Calculated properties

Task: estimate the r2SCAN result for Nb2MnFe3 (R-3m, #166).
Answer: slope of ln(magnetic moment) vs. ln(volume) 1.58 and modulus of hydrostatic compression 160 GPa

Q: What does r2SCAN give for Y6FeIn2 (P-62m, #189)?
A: The slope of ln(magnetic moment) vs. ln(volume) is 0.29 and the modulus of hydrostatic compression is 54.3 GPa.

Q: What does r2SCAN give for Co5PdS8 (F-43m)?
A: The slope of ln(magnetic moment) vs. ln(volume) is 2.81.

Task: estimate the r2SCAN result for Sc5Al (Cmmm, #65).
Answer: slope of ln(magnetic moment) vs. ln(volume) 0.91 and modulus of hydrostatic compression 62.3 GPa

Q: What does r2SCAN give for MnPd6Ag (P4/mmm, #123)?
A: The slope of ln(magnetic moment) vs. ln(volume) is 0.37 and the modulus of hydrostatic compression is 159 GPa.

Q: What does r2SCAN give for Ni4FeS4 (I-42m, #121)?
A: The slope of ln(magnetic moment) vs. ln(volume) is 2.62 and the modulus of hydrostatic compression is 95.8 GPa.

Q: What does r2SCAN+U give for Sr4LaFe4CrO15 (Cm)?
A: The slope of ln(magnetic moment) vs. ln(volume) is 0.16 and the modulus of hydrostatic compression is 155 GPa.

Task: estimate the r2SCAN+rVV10 result for pyrite-type manganese ditelluride.
Answer: slope of ln(magnetic moment) vs. ln(volume) 0.28 and modulus of hydrostatic compression 44.1 GPa
In experiments on it, the bulk modulus is 34.6 GPa (high-pressure neutron powder diffraction).

Q: What does r2SCAN+rVV10 give for MnGaAlSe4 (I-4)?
A: The slope of ln(magnetic moment) vs. ln(volume) is 0.06 and the modulus of hydrostatic compression is 41.7 GPa.

Q: What does r2SCAN give for SrCr5Se8 (Cm)?
A: The slope of ln(magnetic moment) vs. ln(volume) is 0.35 and the modulus of hydrostatic compression is 53.1 GPa.

Q: What does r2SCAN give for Mn3Ni7Ge2 (I4/mmm, #139)?
A: The slope of ln(magnetic moment) vs. ln(volume) is 0.53 and the modulus of hydrostatic compression is 173 GPa.

Q: What does r2SCAN give for FeRu2Ir9 (P4/mmm, #123)?
A: The slope of ln(magnetic moment) vs. ln(volume) is 0.83 and the modulus of hydrostatic compression is 344 GPa.